Simulation summary

Compound; Symmetry; Case; lab value; Method; Remark; Result
C14H15BrO4S; P-1; -; -; r2SCAN+rVV10 shifted to the HSE06 gap; -; "index of refraction at 50° to the b-axis for a wavelength of 589 nm 1.61; refractive index at 589 nm nearly normal to the ab plane 1.78; n(589 nm) at 26° from the a axis 1.92"
SiAsTe₃; R3̄; -; -; r2SCAN+rVV10; -; "mean Bader charge on silicon atoms 0.68 e; mean Bader charge on arsenic atoms 0.27 e; mean Bader charge on tellurium atoms -0.32 e"
Bi₂AgSe₃Cl; P2₁/m; H interstitial (Hᵢ); -; DFT-HSE06; -; "(+/-) charge transition level above the VBM 0.89 eV; (+/-) charge transition level below the CBM 0.22 eV"
C15 Mg₂Th; -; -; -; DFT-r2SCAN; -; "G-modulus 21 GPa; Young's modulus E 55 GPa"
NaTc12Br25; P-1; -; volume 28.01 Å³/atom (100 K, diffraction); r2SCAN+rVV10; -; atomic volume 28 Å^3/atom
AgGdMg₂; I4/mmm; under 4.5 GPa; -; vdW-DF2; -; "electronic density of states near the Fermi level (within about 0.4 eV) 1.420 states/eV per atom; highest spin magnetic moment among all atomic sites 6.853 Bohr magnetons"
L10 NiCo; -; input structure: Cmmm, No. 65; NiCo (Fm-3m): ordered moment 1.8 μB (for Co, neutron diffraction); WC; -; "electronic density of states near the Fermi level (within about 0.2 eV) 1.087 states/eV per atom; Fermi velocity averaged over the Fermi surface 3.392 10⁵ m/s; spin polarisation near the Fermi level -71.88 %; highest spin magnetic moment among all atomic sites 1.708 Bohr magnetons"
Zn₄Ca₅Sr; P4/mmm; -; -; DFT-r2SCAN; -; "mean Bader atomic volume of strontium 35.2 Å3; mean Bader atomic volume of calcium 17.8 Å3; mean Bader atomic volume of zinc 37.4 Å3"
GaScCa₂O; P4/mmm; -; -; DFT-r2SCAN; -; formation enthalpy -1.5 eV atom⁻¹
CuNi2IrO6; R3; at 300 K; -; r2SCAN+U; -; "median mean free path of heat-carrying phonons 49 nm; median group velocity v_g of the heat carriers 3.1 km/s; median lifetime of heat-carrying phonons 14 ps"
Sn₆Nb₆Ca; P6/mmm; -; -; DFT-r2SCAN; -; D(E_F) with spin-orbit interaction 0.38 per eV per atom
CuMoTeO6; P-421m; -; -; r2SCAN+rVV10; -; "shortest Mo–O bond length 1.71 angstrom; shortest Te–O bond length 1.92 angstrom; shortest Cu–O bond length 2.03 angstrom"
RuCuBa₂O₆; I4/mmm; -; -; DFT-r2SCAN; metallic, and in good metals electrons carry most of the heat; "Pugh ratio (K/G) 2.10; longitudinal acoustic velocity 5.53 km/s; transverse acoustic velocity 2.98 km/s; mean sound velocity v_m 3.33 km/s; Debye temperature θ_D 420 K; minimum lattice contribution to the thermal conductivity 1.1 W m-1 K-1"
V₄GaIn₃O₁₆; C2; -; -; DFT-HSE06; -; atomic volume 11 Å^3/atom
PtSrGe₂Si; I4mm; -; -; DFT-r2SCAN; -; "zz component of the Sr electric-field-gradient tensor in its principal axis system 2.63 ×10²¹ V/m²; η of the EFG at Sr 0.00; magnitude of the Sr quadrupole coupling constant 19.4 MHz; frequency of the uppermost Sr NQR line 3.23 MHz; zz component of the Ge electric-field-gradient tensor in its principal axis system 10.1 ×10²¹ V/m²; η of the EFG at Ge 0.57"
FeK₃O₃; C2/m; -; -; DFT-HSE06; -; "max abs(m) in Fe atomic spheres 3.69 Bohr magnetons; max abs(m) in O atomic spheres 0.22 Bohr magnetons"